Compound, Space group, System, Theory, Result, experimental value
Bi2ZnCdLa2O2, "P-4m2, tetragonal", -, PBEsol, volume 22 Å³ per atom, -
potassium dihydrogen vanadate, "P212121, orthorhombic", -, r2SCAN, volume 13 Å³ per atom, -
Y7Au2Te2, Imm2, "neutral Te vacancy (8-fold site), 33-atom cell, from the pure elements", r2SCAN, formation energy 4.5 eV, -
InAs, P42/mnm, "(001) surface, 4.3 Å film", mTASK, computed smallest direct gap 2.768 eV, bulk InAs (F-43m): band gap 0.36 eV
AuPt2Te3, "P-3m1, trigonal", -, r2SCAN, nearest neighbours (Pt–Te) 2.61 Å; nearest neighbours (Pt–Au) 2.85 Å, -
(2 1 0) Al2Os3ReTa2 surface, "Pn-3m, cubic", -, r2SCAN, surface energy 3.4 J/m², -
Nd2Te3, Pnma, at 600 K, r2SCAN+rVV10, frequency below which heat is carried in 100 nm grains (50%) 47 cm-1; frequency below which heat is carried in 100 nm grains (90%) 110 cm-1, -
NbSi2N4, "R3m, rhombohedral", "double counting: following, bands: r2scan, kelvin: 600, wavelength: 633", r2SCAN+DMFT at 600 K with no U on the anions, "paramagnet's gap in DMFT's optics 0.0 eV; reflectance at 633 nm by DMFT 19 %; absorption coefficient at 633 nm by DMFT 9.0 per μm; weight of the conductivity under 0.5 eV by DMFT, as a share of the bands' 83 %; solar absorptance of a metal's flat surface by DMFT 79 %; daylight transmittance of a 10 nm film by DMFT 78 %", -